CaRhIn (P-62m)
functional: r²SCAN
nearest-neighbour Rh–In distance: 2.75 Å
nearest-neighbour Ca–Rh distance: 2.98 Å

L12 Ni3Sn (Pm-3m)
functional: r²SCAN
a: 3.692 Å
ρ_calc: 9.730 g/cm3
average nearest-neighbour interatomic distance: 2.610 Å
mean separation ⟨d⟩ between nickel and its 12 closest neighbors: 2.610 Å
experiment: a = 3.734 Å (single crystal, single-crystal X-ray diffraction)

ScGaAl2O6 (C2/c)
functional: r²SCAN
dimensionless Fröhlich coupling strength for electrons: 1.83
polaron binding energy for electrons: 150 meV
electron polaron effective mass: 0.67 mₑ
hole Fröhlich coupling constant: 4.66
stabilisation energy of the hole polaron: 403 meV
average ħω_LO: 80 meV

CoGa on GaN(000-1)
functional: r²SCAN
specific interface energy γi: 0.97 J/m²

Gd2CoIrB4 (P21/m), (101) surface plane
functional: r²SCAN+rVV10
surface formation energy: 1.9 J/m²

Cd6Te5S (P31m)
functional: r²SCAN+rVV10
ρ_calc: 5.67 g/cm3
energy above the convex hull of competing phases: 13 meV atom⁻¹
cohesive energy Ec: 2.51 eV atom⁻¹

Mo2NCl7 (P-1)
functional: r²SCAN+U+rVV10
average electron effective mass: 7.10 mₑ

Au2Ga (Cmc21)
functional: r²SCAN
average net Bader charge per Au atom: -0.36 e
average net Bader charge per Ga atom: 0.73 e

Sc4Ni2RuIn (R-3m)
functional: r²SCAN
Ru quadrupolar coupling constant CQ (absolute value): 48.9 MHz
max. NQR freq. (Ru): 14.7 MHz
In-site Vzz: -1.58 ×10²¹ V/m²
EFG asymmetry (In): 0.00
In quadrupolar coupling constant CQ (absolute value): 29.6 MHz
max. NQR freq. (In): 4.93 MHz

Zn3BeS4 (I-42m), Zn-on-S antisite defect (ZnS)
functional: DD-RSH-CAM
double acceptor level (2-/-) above Ev: 4.31 eV
double acceptor level (2-/-) below Ec: 0.37 eV

SrCuSbSe3 (P21/m)
functional: r²SCAN+rVV10
upper limit of the phonon spectrum: 204 cm-1
frequency of the uppermost LO branch as q → 0: 203 cm-1
mean vibrational frequency: 113 cm-1
Debye characteristic temperature from the first moment of the phonon spectrum: 216 K
largest phonon band gap: 0 cm-1
ZPVE: 21.0 meV atom⁻¹

Ba2TiSi2O8 (P4bm)
functional: an estimate of Ce³⁺'s light (r²SCAN+U ΔSCF and a learned potential's force constants, scaled to measurement)
estimated Ce³⁺ 5d→4f emission energy: 3.31 eV

TaMoPt2 (Pmm2)
functional: r²SCAN
stiffness matrix element C11: 531 GPa
stiffness matrix element C12: 148 GPa
stiffness matrix element C13: 161 GPa
stiffness matrix element C22: 543 GPa
stiffness matrix element C23: 176 GPa
stiffness matrix element C33: 481 GPa

PbFeO4 (P2/c)
functional: r²SCAN+U
lead 6s occupation number per atom: 0.9
band center ε_6s − E_VBM of occupied Pb states: -7.30 eV
lead 6p occupation number per atom: 0.8
band center ε_6p − E_VBM of occupied Pb states: -3.84 eV
iron 3d occupation number per atom: 5.6
band center ε_3d − E_VBM of occupied Fe states: -5.55 eV

BiCoO(PO4) (P21/c), T = 600 K
functional: r²SCAN+U
κL along a in a single 100 nm grain: 1.2 W/mK
b-axis lattice thermal conductivity of a single 100 nm grain: 1.2 W/mK
c-axis κph within one 100 nm crystallite: 1.3 W/mK

TbRhIn5 (P4/mmm)
functional: r²SCAN
nearest-neighbour Rh–In distance: 2.74 Å
closest In–In contact distance: 2.95 Å
nearest-neighbour Tb–In distance: 3.22 Å

NaBiZr2O6 (R3), N-for-O substitution (NO) (4-fold site), on 1 of 18 sublattice sites
functional: r²SCAN+D3(BJ)
total spin magnetic moment of the cell: 1 μB
max. atomic spin moment ms: 0.743 μB

CaSn(SO4)2 (P-3m1)
functional: r²SCAN
nearest-neighbour S–O distance: 1.46 Å
nearest-neighbour Sn–O distance: 2.47 Å
nearest-neighbour Ca–O distance: 2.48 Å

ordered W0.25Mo0.75Te0.5S1.5 (P-6m2)
functional: r²SCAN + SOC
remark: The undoped crystal's own electrons and holes change the coefficient by 10 μV/K or more up to 10²⁰ per cm³ at 300 K, up to 10²⁰ at 600 K and up to 10²¹ at 900 K, and the second set's often at heavier doping and lower temperature too. Those values, of which some even have their sign reversed, hang on the overlap, and on giving electrons and holes the same relaxation time. r2SCAN can close a real gap
intrinsic Seebeck coefficient along the a axis at 300 K: 20 μV/K
intrinsic Seebeck coefficient along the a axis at 600 K: 10 μV/K
intrinsic Seebeck coefficient along the a axis at 900 K: -1 μV/K
intrinsic Seebeck coefficient along the c axis at 300 K: -162 μV/K
intrinsic Seebeck coefficient along the c axis at 600 K: -654 μV/K
intrinsic Seebeck coefficient along the c axis at 900 K: -560 μV/K

NaLi3U2Se6 (C2/m)
functional: HSE
calculated band gap: 1.9 eV

Ir5CuAl4 (P4/mmm)
functional: GGA-PBEsol
remark: without LO-TO splitting
highest phonon wavenumber at q = 0 (without LO–TO splitting): 451 cm-1

Pb3ZrTi2O9 (Pmm2), (010) surface, ending in PbO over TiO2, PbO and TiO2, from the bulk band edges
functional: r²SCAN
surface ionization potential (IP): 4.9 eV

ScNbRuRh (F-43m), (110) surface plane, 11.2 Å thick layer
functional: GGA-PBEsol
density of electronic states g(E) within roughly 0.2 eV on either side of the Fermi level: 0.733 states/eV per atom

ZnSnSb2 (I-42d), inner-shell 3d5/2 electrons of Sn atoms
functional: HSE
BE relative to the VBM: 482.87 eV